Crystal & Symmetry & System & Method & Remark & Result & experiment \\
\hline
CdGeN$_2$ & R$\bar{3}$m, No. 166 & - & PBEsol & - & calculated band-gap energy 0.35 eV & - \\
NaPuBi$_2$ & P4/mmm, No. 123 & - & HSE06 & - & density 9.65 g/cm3 & - \\
hexagonal PtSn & - & - & the RPA on formation and cohesion (on PBEsol's orbitals) & from white Sn & formation energy in the random phase approximation -0.64 eV/atom & formation enthalpy -117.2 kJ/mol (298 K, direct calorimetry) \\
NaCl-type LaS & - & - & PBE & - & ΔE$_f$ -2.17 eV/atom & formation enthalpy -456 kJ/mol (298 K) \\
GaSb:Zn (N_Zn = 10^19.4 cm⁻³, T$_{growth}$ = 500 °C, anion share = 0.65) & - & - & HSE (33% exact exchange) with PBEsol spin-orbit shift & - & acceptor energy level 0.0106 eV & - \\
baddeleyite (ZrO$_2$) & - & (010)-oriented surface, t$_{film}$ = 10.4 Å & WC & - & surface IP 3.32 eV & - \\
ZrIrSi$_3$ & I4mm, No. 107 & - & r2SCAN+rVV10 & - & DOS within ~0.2 eV of E$_F$ 0.350 states/eV per atom & - \\
3R-CaGe$_2$ & - & - & PBEsol & - & density 4.382 g/cm3; nearest-neighbor distance averaged over all atoms 2.711 Å; a-axis lattice constant 3.948 Å; length of lattice vector c 15.61 Å; mean Ge-site bond distance (CN = 3) 2.535 Å & - \\
Au2HgAs2 & Cmcm & - & r2SCAN+rVV10 & - & formation energy ΔE$_{cp}$ relative to the most competing phases 25 meV per atom & - \\
B19 WIr & - & biaxially strained by +0.75% in the (001) plane & PBEsol & - & volume 14.9 Å^3/atom & unstrained WIr (Pmma): volume 14.78 Å³/atom (diffraction) \\
Rb2In3 & I4/mmm & - & HSE06 & - & calculated direct band gap 0.54 eV & - \\
Ra3TiS5 & I4/mcm & - & r2SCAN+rVV10 & - & calculated band-gap energy 1.87 eV & - \\
TlCoMn2O6 & P-31m & - & r2SCAN & - & ΔE$_f$ -1.70 eV/atom & - \\
Tl$_2$O & - & 2D sheet & HSE06@PBE & - & calculated max. energy gap near E$_F$ 1.474 eV; calculated gap between the highest occupied and lowest unoccupied levels 1.474 eV & - \\
Cu$_2$BeZn & P4/mmm, No. 123 & wavelength: 800, thickness: 10 & PBE & - & CIELAB chroma C*$_{ab}$ 36; flat-surface solar absorptance 21 %; luminous transmittance T$_{lum}$ at a film thickness of 10 nm 61 %; width of the photon-energy range with indefinite permittivity 0.00 eV & - \\
K$_2$PtH$_6$ & Fm$\bar{3}$m, No. 225 & - & the RPA on formation and cohesion (on PBE's orbitals) & - & formation energy in the random phase approximation -0.40 eV/atom & - \\
2H-SiC & P6$_3$mc, No. 186 & - & PBE & - & lowest optical-branch frequency at the BZ center (negative for an imaginary mode) 257.1 cm⁻¹ & - \\
Ti$_3$SiCN$_3$ & P4mm, No. 99 & - & PBEsol & - & ΔE$_f$ -1.24 eV/atom & - \\
LuCoPb & P$\bar{6}$2m, No. 189 & - & r2SCAN & - & volume 20.1 Å^3/atom & - \\
Sc$_2$B$_3$H & Cmcm, No. 63 & - & r2SCAN & - & ΔE$_f$ -0.78 eV/atom & - \\
Nd$_4$O$_5$Te & I$\bar{4}$, No. 82 & - & PBE & 4f moments left out & net magnetization 0.00 μ_B/atom & - \\
RhPS & Pmn2$_1$, No. 31 & - & HSE06 & - & calculated band-gap energy 1.24 eV & - \\
CdMgSe2 & P3m1 & - & PBEsol & - & volume 27.2 Å^3/atom & - \\
Th$_2$Ag & I4/mmm, No. 139 & - & r2SCAN & - & volume 28.9 Å^3/atom & Th2Ag (I4/mcm): volume 28.06 Å³/atom (diffraction) \\
AlPO$_4$ & P2$_1$, No. 4 & - & r2SCAN & - & net magnetization 0.00 μ_B/atom & - \\
LiSrH$_2$Br & P4/nmm, No. 129 & - & r2SCAN & - & volume 19.1 Å^3/atom & - \\
NaCuF$_5$ & P2$_1$, No. 4 & - & r2SCAN & - & density 3.60 g/cm3; formation energy ΔE$_{cp}$ relative to the most competing phases 41 meV per atom; cohesive energy E$_c$ 3.14 eV/atom & - \\
Ta3VCoOs3 & R-3m & - & r2SCAN & - & volume 15.2 Å^3/atom & - \\
EuPt2As2 & P4/nmm & - & r2SCAN & - & ΔE$_f$ -0.88 eV/atom & - \\
Nb$_2$CS$_2$ & R$\bar{3}$m, No. 166 & - & r2SCAN+D3 & - & density 5.54 g/cm3; total density of states (TDOS) at E$_F$ 0.16 per eV per atom & - \\
FrLiS & P2$_1$3, No. 198 & - & r2SCAN & - & net magnetization 0.00 μ_B/atom & - \\
HfAuGa & P6$_3$mc, No. 186 & - & r2SCAN & - & net magnetization 0.00 μ_B/atom & - \\